Simulation summary

## epsilon-Bi2O3 [Pccn], uniaxially strained by +2% along [100]
DFT-r2SCAN results
remark: doubtful: two programs disagree under PBEsol
cell length a: 5.186 Å
experimental value: Bi2O3 (Pccn): a = 4.955, b = 12.73, c = 5.585 Å (293 K, diffraction, on the paper's own axes)

## Hg2MgS3 [Cmc21], T = 300 K
r²SCAN+rVV10 results
a-axis lattice thermal conductivity: 0.52 W m-1 K-1
κ_lat (b axis): 0.59 W m-1 K-1
c-axis lattice thermal conductivity: 0.84 W m-1 K-1

## ordered Mg0.5Cd0.5O [R3m]
MACE-MPA-0 (machine-learned potential) results
volume: 14.5 Å^3/atom

## Mg3BaGeN4 [Cm], T = 300 K
DFT-r2SCAN results
median vg of heat-carrying phonons along the direction of lowest κ: 2.3 km s⁻¹
median heat-carrier lifetime in the least thermally conductive direction: 19 ps

## SnVO3F [P21/c]
r²SCAN+rVV10 results
formation enthalpy: -2.46 eV per atom

## ZnScInO4 [R3m], ε_biax = +1% in the (0001) plane
DFT-PBEsol results
elastic strain energy: 2.128 meV atom⁻¹
average in-plane normal stress (+ tensile, − compressive): 3.120 GPa

## W2Cr [C2/m]
PET-OMat-S (machine-learned potential) results
volume: 14.8 Å^3/atom

## InScTe3 [Cmc21], self-trapped hole
r²SCAN+rVV10 results
remark: no self-trapped carrier was found
self-trapping energy EST: 0.00 eV

## GaLa2P [Cmcm], (111) face
DFT-r2SCAN results
specific surface energy: 0.77 J/m2

## Pt6YSb [P4/mmm]
DFT-r2SCAN results
mass per unit volume: 16.99 g/cm3
mean nearest-neighbour distance: 2.863 Å
cell length a: 5.734 Å
c-axis length: 4.107 Å
⟨d⟩ from the Pt site to its 12 NNs: 2.879 Å

## VAg2NaS3Se [Cm]
DFT-PBEsol results
min. optical phonon freq. at Γ (imag. as negative): 44.14 cm⁻¹

## MnF5 [Pnma]
r²SCAN+rVV10 results
ΔE_hull: 22 meV atom⁻¹
E_coh: 3.48 eV per atom
mass per unit volume: 3.21 g/cm3

## LaSrPSe [R3m]
r²SCAN+rVV10 shifted to the HSE06 gap results
ordinary refractive index at 589 nm: 3.37
n (E ∥ c, λ = 589 nm): 3.38

## AlBeLa3S7 [P63], antisite Al on the Be sublattice (Al_Be)
DD-RSH-CAM results
donor level (+1/0) above Ev: 3.28 eV
donor level (+1/0) below Ec: 0.05 eV

## anatase-type TiO2(101)–V(110) interface
r²SCAN+rVV10 with HSE06 band edges results
barrier height ΦBn: 0.00739 eV

## Co2HfNb4Se12 [C2/m]
r²SCAN+rVV10 results
volume: 21.9 Å^3/atom

## CrNiF6 [R-3]
r²SCAN+U results
average phonon frequency of the Ni atoms: 226 cm⁻¹
average phonon frequency of the Cr atoms: 383 cm⁻¹
average phonon frequency of the F atoms: 322 cm⁻¹

## trigonal Te(10-10)/tetragonal Dy2O2Te(103) heterojunction
r²SCAN+rVV10 with HSE06 band edges results
remark: 4f levels left out
valence band offset Ev(Te) − Ev(Dy2O2Te): 0.302 eV
conduction band offset Ec(Te) − Ec(Dy2O2Te): -0.954 eV

## LaTiNbO6 [P-31c]
DFT-r2SCAN results
ΔE_hull: 23 meV atom⁻¹
E_coh: 6.94 eV per atom
mass per unit volume: 5.13 g/cm3

## cubic CuAu3(111) on a monoclinic SnNb2O6(100) substrate
r²SCAN+rVV10 results
remark: this method failed a lab check: work of separation
work of separation: 0.700 J/m2

## AlTi5Ge3 [P63/mcm]
DFT-r2SCAN results
electric field gradient Vzz at Ge: -5.95 ×10²¹ V/m²
EFG asymmetry (Ge): 0.61
magnitude of e²qQ/h at the Ge site: 28.2 MHz
maximum germanium nuclear quadrupole resonance (NQR) frequency: 4.55 MHz
electric field gradient Vzz at Al: -0.46 ×10²¹ V/m²
EFG asymmetry (Al): 0.00

## ordered GaAs0.75P0.25 [P-43m]
r²SCAN shifted to the HSE06 gap results
n∞: 3.18
ε∞: 10.1
index of refraction at 589 nm: 3.64
direct absorption onset at α = 1 μm⁻¹: 1.72 eV
theoretical energy difference ΔE (absorption onset minus band gap): 0.05 eV
direct absorption onset at α = 10 μm⁻¹: 2.84 eV
experimental value: GaAs0.75P0.25 (alloy): refractive index = 3.45 (polycrystal, at 780 nm, 87 K, Se- or Te-doped, n~1e18 cm-3); GaAs0.75P0.25 (alloy, F-43m): electronic permittivity = 10.291 (single crystal, 300 K, infrared optical measurement)

## Ca6Sb2AsP [P21/c], C on As's site, in the growth that favours it most
r²SCAN+rVV10 with HSE06 band edges results
defect formation energy E^f for a mid-gap Fermi level: 2.56 eV

## OsMnNa2O6 [I4/m]
r²SCAN+U results
magnitude of the Mn spin magnetic moment with spin-orbit coupling: 3.29 μ_B
magnitude of the Os spin magnetic moment with spin-orbit coupling: 0.19 μ_B
net spin moment with SOC: 3.50 μB per formula unit